Formula; Space group; System; Theory; Remark; Result; measured
Sr2Mn(OH)6; P21/c; -; r2SCAN+U; -; "number of electrons in occupied 3d states per Mn atom 5.2; Mn 3d-band center vs. VBM (occupied states) -2.57 eV; number of electrons in occupied 2p states per O atom 5.2; O 2p-band center vs. VBM (occupied states) -4.13 eV; number of electrons in occupied 1s states per H atom 0.3; H 1s-band center vs. VBM (occupied states) -6.93 eV"; -
NaZnSH; R-3m; -; r2SCAN+D3(BJ)-ATM+SOC; -; average volume per atom 16.2 Å^3/atom; -
ThK2Cl4IBr; Cm; -; r2SCAN+rVV10+SOC; -; average volume per atom 33.7 Å^3/atom; -
Zn2Hg2CdSe5; I-4m2; -; MACE-MPA-0 (machine-learned potential); -; average volume per atom 27.7 Å^3/atom; -
Cr2MgSrO8; I-4m2; -; HSE06+BSE; -; "binding energy of the lowest zero-momentum exciton 2.349 eV; spectral position of the lowest-energy bright exciton 2.157 eV"; -
AlY3N; Pm-3m; neutral V(Al) center, Al-rich; DFT (r2SCAN); -; unrelaxed defect formation energy 4.09 eV; -
CoTi3Hf3As2; P-62m; -; DFT (r2SCAN); -; "unscreened plasma energy of the conduction electrons 3.16 eV; lowest principal unscreened plasma frequency 1.95 eV; lowest plasmon energy 18.68 eV; solar energy absorption of an opaque layer 45 %; daylight transmittance of a 10 nm film 29 %; spectral extent of optical hyperbolicity 0.00 eV"; -
C6H7N3O3; P212121; -; r2SCAN+rVV10; -; formation enthalpy -0.12 eV atom⁻¹; -
Ca7Ge3N2; I4/mmm; (210)-oriented surface; DFT (r2SCAN); -; surface energy σ 0.61 J/m2; -
n = 3 Ruddlesden–Popper Ti3Sr4O10; -; -0.5% (001) biaxial strain; DFT (r2SCAN); -; ε_s 169.0; unstrained Ti3Sr4O10 (Ruddlesden-Popper n=3, I4/mmm): static permittivity 76.1 (ceramic, 300 K, dielectric measurement)
Ru9VNb2; P4/mmm; -; DFT (r2SCAN); -; "unscreened plasma energy of the conduction electrons 6.96 eV; lowest principal unscreened plasma frequency 6.04 eV; lowest plasmon energy 10.30 eV; quasi-static Q_LSPR (−ε_1/ε_2) at 633 nm 0.15; solar energy absorption of an opaque layer 27 %; daylight transmittance of a 10 nm film 10 %"; -
half-Heusler IrTiAs; -; hole transport; HSE06 + SOC; -; "Seebeck coefficient at 600 K and a carrier concentration of 1e+18 cm⁻³ 635 uV/K; Seebeck coefficient at 600 K and a carrier concentration of 1e+19 cm⁻³ 437 uV/K; Seebeck coefficient at 600 K and a carrier concentration of 1e+20 cm⁻³ 248 uV/K; Seebeck coefficient at 600 K and a carrier concentration of 1e+21 cm⁻³ 112 uV/K"; -
wurtzite-stannite MgCu2SiSe4; -; -; r2SCAN + SOC; -; "hole-band spin splitting 0.00 meV; spin splitting Δ_CB 0.00 meV"; -
RuMgO4; I41md; -; DFT (r2SCAN); -; "shear modulus 68 GPa; Young's modulus E 181 GPa"; -
PtTi2Si2; C2/m; -; DFT (r2SCAN); -; "interband contribution to ε_2 at 3 eV 14; interband contribution to ε_2 at 5 eV 11"; -
YGaSn; I41md; -; DFT (r2SCAN); -; "first-neighbor distance r(Ga–Sn) 2.57 Å; first-neighbor distance r(Y–Ga) 3.23 Å"; -
Zr3B4; Immm; -; DFT (r2SCAN); -; average volume per atom 12.1 Å^3/atom; -
rhombohedral YOCl; -; -; r2SCAN+rVV10 and r2SCAN; -; "Frohlich coupling strength for holes 4.75; polaron binding energy E_p (holes) 276 meV; effective LO phonon energy ħω_LO 54 meV"; -
Zn3Pt4CaSr2; P-4m2; -; DFT (r2SCAN); -; maximum ρλ over the transport axes 22.8 ×10⁻¹⁶ Ω m²; -
CaO(100)/trigonal La2O3(0001) heterointerface; -; -; r2SCAN+rVV10 with HSE06 band edges; -; "valence band lineup (CaO measured from La2O3) 0.59 eV; conduction band lineup (CaO measured from La2O3) 0.62 eV"; -
RhCaGe3; Pm-3n; -; DFT (r2SCAN); -; average volume per atom 18.3 Å^3/atom; -
AlNi2; Cmc21; -; DFT (r2SCAN); -; "crystallographic density D_x 6.869 g/cm3; average nearest-neighbor distance 2.437 Å; length of lattice vector a 2.586 Å; cell parameter along the b axis 8.119 Å; c-axis length 6.650 Å; average distance from the Ni site to the atoms in its nearest-neighbour shell 2.506 Å"; -
Ir2CoCr; Cmcm; -; DFT (r2SCAN); -; "reflectivity at 450 nm 65 %; reflectivity at 550 nm 66 %; reflectivity at 633 nm 68 %; reflectivity at 650 nm 67 %"; -
ScCa2S3; P-3m1; -; DFT (r2SCAN); metallic, and in good metals electrons carry most of the heat; "B/G ratio 1.42; speed of longitudinal sound waves 7.02 km/s; transverse sound velocity 4.23 km/s; v_m 4.68 km/s; Debye temperature T_D 505 K; lower limit of lattice thermal conductivity 1.1 W/m-K"; -